[r2SCANh] ZrSi2 (Cmcm, #63): a = 3.689 Å, b = 14.813 Å, c = 3.655 Å [expt.: a = 3.72, b = 14.76, c = 3.67 Å (diffraction, on the paper's own axes)]